Simulation summary

compound, space group, system, observed, method, remark, result
triclinic Sm₂Mo₄O₁₅, No. 2, -, -, r2SCAN meta-GGA, -, single-crystal elastic constant C45 -0.8 GPa; single-crystal elastic constant C46 -3.2 GPa; single-crystal elastic constant C56 -0.5 GPa
tetragonal YFe₂C₂, No. 139, on the lattice of LaFe2C2, -, DFT (PBEsol), -, single-crystal elastic constant C33 166.0 GPa; single-crystal elastic constant C44 27.28 GPa; VRH Poisson's ratio 0.264; polycrystalline P-wave velocity 5.558 km/s; S-wave velocity of the polycrystalline material 3.148 km/s; Debye temperature ΘD from the average sound velocity 455.2 K
trigonal Cd₃Zn₅S₅Se₃, No. 156, -, -, DFT (PBEsol), doubtful, mean electronic dielectric constant ε∞ 6.732; zero-frequency electronic refractive index (directional average) 2.595
orthorhombic SrPtZn₂, No. 63, -, -, r2SCAN meta-GGA, "metallic, and in good metals electrons carry most of the heat", Pugh's ductility index (B/G) 2.42; longitudinal sound velocity vL 3.16 km/s; transverse sound velocity 1.63 km/s; mean sound velocity vm 1.82 km/s; characteristic Debye temperature Θ 195 K; minimal lattice thermal conductivity (k_min) 0.46 W/(m K)
rhombohedral Sc₄Ni₂RuIn, No. 166, -, -, r2SCAN meta-GGA, -, magnetic polarization J 0.066 T; spin polarisation P(EF) -3 %
monoclinic Ca₂BiF, No. 14, -, -, r2SCAN+SOC, "The undoped crystal's own electrons and holes change the coefficient by 10 μV/K or more up to 10¹⁸ per cm³ at 900 K, and the second set's often at heavier doping and lower temperature too. Those values hang on the gap, and on giving electrons and holes the same relaxation time. r2SCAN usually makes a gap too narrow", "Seebeck coefficient S (undoped, DOS scattering, 600 K) 372 μV K⁻¹; Seebeck coefficient S (undoped, DOS scattering, 900 K) 334 μV K⁻¹"
rhombohedral Ba₄SrH₁₀, No. 166, -, -, r2SCAN meta-GGA, -, average QTAIM atomic volume of Ba 29.2 Å3; average QTAIM atomic volume of Sr 21.1 Å3; average QTAIM atomic volume of H 16.2 Å3
monoclinic SrCa₂N₂, No. 12, compare: mixture, -, RPBE against the same mixture relaxed again, -, RPBE formation energy with respect to the mixture of competing phases 50 meV atom⁻¹
VCu3O6, Cmc21, -, -, HSE06 hybrid DFT, -, mean atomic volume 13.0 A^3/atom
tetragonal Ag₂BeSiTe₄, No. 82, -, -, r2SCAN+rVV10, -, calculated band gap 1.25 eV
ZnAlON, Pmc21, -, -, r2SCAN meta-GGA, -, "maximum squared thickness-shear coupling factor 4.1 %; maximum clamped-film piezoelectric constant e31,f 1.05 C/m2; energy harvesting figure of merit in the optimum orientation 11.5 GPa"
orthorhombic V₃Mo₃B₄, No. 38, -, -, r2SCAN meta-GGA, -, product of resistivity and electron mean free path along the least favourable axis 14.3 ×10⁻¹⁶ Ω m²
hexagonal Pd₆Ge₂As, No. 189, -, -, r2SCAN meta-GGA, -, "CIELAB lightness L* 81; CIELAB red-green coordinate a* -2; CIELAB b* (+ yellow, − blue) 6; chroma C* 7"
rhombohedral KLi₂Ga₂Ge₂, No. 166, -, -, r2SCAN meta-GGA, -, Ga 4s contribution to N(EF) in states per eV per Ga atom 0.013; Ga 4p contribution to N(EF) in states per eV per Ga atom 0.17; Ge 4s contribution to N(EF) in states per eV per Ge atom 0.017; Ge 4p contribution to N(EF) in states per eV per Ge atom 0.36
orthorhombic CePmS₃, No. 62, -, -, r2SCAN meta-GGA, -, mean atomic volume 23.9 A^3/atom
tetragonal Al₂BiSb, No. 122, "substitutional Tb on the Al site (Tb(Al)), in the growth that favours it most", -, r2SCAN+rVV10 with HSE06 band edges, -, defect formation energy of the 0 charge state for EF at the valence band edge 1.91 eV; defect formation energy of the -1 charge state for EF at the valence band edge 3.30 eV; defect formation energy of the -2 charge state for EF at the valence band edge 4.88 eV
La2MoO5, I4/m, -, -, r2SCAN+U, has imaginary modes, softest phonon mode frequency (negative if unstable) -220 cm-1; largest phonon frequency in the Brillouin zone 760 cm-1
triclinic Al₂TiO₅, No. 2, -, -, HSE06 hybrid DFT, -, calculated minimum vertical gap between the valence and conduction bands 4.82 eV
Si(111) [Fd3̄m]/NaNO₃(0001) [R3̄c] heterojunction, -, -, -, r2SCAN+rVV10 with HSE06 band edges, -, VBM of Si relative to NaNO₃ 3.34 eV; CBM of Si relative to NaNO₃ -0.678 eV
orthorhombic CuMnAsS₄, No. 74, -, -, r2SCAN meta-GGA, -, average QTAIM atomic volume of Cu 13.7 Å3; average QTAIM atomic volume of Mn 9.7 Å3; average QTAIM atomic volume of As 14.2 Å3; average QTAIM atomic volume of S 22.3 Å3
monoclinic Cr₂P₃TeO₁₂, No. 9, -, -, r2SCAN+U, -, energy above the hull (EAH) 94 meV atom⁻¹; volumetric mass density 3.76 g/cm³; formation energy per atom including spin-orbit coupling -2.171 eV per atom
orthorhombic NpO₂(CO₃), No. 44, -, -, r2SCAN+rVV10, -, energy above the hull (EAH) 0.0 meV atom⁻¹; cohesive energy 6.18 eV per atom; volumetric mass density 5.92 g/cm³; formation energy per atom including spin-orbit coupling -2.355 eV per atom
monoclinic BaSr₂IrO₆, No. 14, -, -, r2SCAN shifted to the HSE06 gap, -, static refractive index n(0) 2.25; high-frequency dielectric constant ε∞ 5.05; n at 589 nm 2.56; long-wavelength refractive-index anisotropy 0.076; optical anisotropy Δn (589 nm) 0.214; photon energy at which the direct absorption coefficient reaches 1 μm⁻¹ 2.33 eV
tetragonal CaAuGaAl₂, No. 107, -, -, DFT (PBEsol), -, ρλ along the c-axis 13.25 10⁻¹⁶ Ω m²
Ti5Pd2NiSi8, Pm, +1% biaxial strain in the (001) plane, -, r2SCAN meta-GGA, -, DOS within ~0.4 eV of EF 0.430 states/eV per atom; strain energy 1.857 meV atom⁻¹; ⟨σ∥⟩ (tension positive) 2.233 GPa
α-quartz-type FePO₄, No. 152, -, "FePO4 (Pnma): ordered moment 4.15 μB (for Fe, at 2 K, by neutron diffraction, on a powder)", r2SCAN+U, -, largest on-site spin moment (sphere-integrated) 3.86 μ_B
AlN, -, substitutional Ge on the Al site (Ge(Al)), -, HSE06 hybrid DFT, shallow levels aren't counted, most positive stable charge state 1 e; lowest stable charge state q_min -1 e
As2Se3, C2/m, "Ir substituting for As (3-fold site), 1 in 12", undoped As2Se3 (amorphous): optical gap 1.76 eV (Tauc plot), HSE06 hybrid DFT, -, calculated max. energy gap near EF 0.941 eV; calculated gap between the highest occupied and lowest unoccupied levels 0.941 eV
tetragonal Cs₂SnIBr₃, No. 107, -, -, r2SCAN+rVV10, -, density-of-states mass of conduction electrons 0.75 mₑ; effective conduction band density of states (300 K) 1.6e+19 cm^-3; ΔE to next CB 0.00 eV; effective mass of holes 0.17 mₑ; mh* (DOS) 0.62 mₑ; hole effective density of states (Nv) at 300 K 1.2e+19 cm^-3
tetragonal Ni₁₅In₄Si, No. 123, -, -, r2SCAN meta-GGA, -, net magnetic moment μ 0.19 Bohr magnetons per atom
AlB2-type TaB₂, No. 191, -, "shear modulus 228 GPa (powder), Young's modulus 551 GPa", r2SCAN meta-GGA, -, DOS within ~0.4 eV of EF 0.309 states/eV per atom; Hill-averaged shear modulus GH 209.5 GPa; VRH Young's modulus 514.6 GPa; single-crystal elastic constant C11 629.0 GPa; single-crystal elastic constant C12 144.5 GPa; single-crystal elastic constant C13 212.7 GPa
(110) tetragonal TiTaWAl surface, No. 99, 6.9 Å film, -, r2SCAN meta-GGA, -, DOS within ~0.2 eV of EF 0.828 states/eV per atom